Computed values

formula	symmetry	method	remark	result	lab value
alpha-AlLiO$_2$	R$\bar{3}$m, no. 166	PBEsol	-	lowest Γ-point phonon frequency excluding acoustic modes (imaginary reported as negative) 256.6 1/cm; orientation-averaged phonon thermal conductivity at 300 K 24.19 W/(m·K); κ$_{lat}$ ⊥ c at 300 K 31.24 W/(m·K); κ$_L$,c(300 K) 10.09 W/(m·K); directionally averaged lattice thermal conductivity at 300 K without isotope scattering 25.20 W/(m·K)	AlLiO2 (P41212): thermal conductivity = 13.5 W/(m K) (300 K, experimental value quoted from Ortiz et al.)
Hg-doped Ga$_{31}$In$_5$N$_{36}$	-	VASP (PBE+U)	-	photoluminescence energy 1.65 eV; radiative C$_n$ 0.455 10⁻¹³ cm³/s	-
cubic LiI	-	LDA	without LO-TO splitting	highest-frequency Γ mode without LO–TO splitting 173 1/cm	LiI (Fm-3m): highest zone-centre phonon = 144 cm⁻¹ (film, far-infrared transmission)
tetragonal AgAu	P4/mmm, no. 123	SCAN	-	average DOS within approximately ±0.2 eV of the Fermi level 0.218 states/eV per atom; average v$_F$ 12.56 10⁵ m/s	-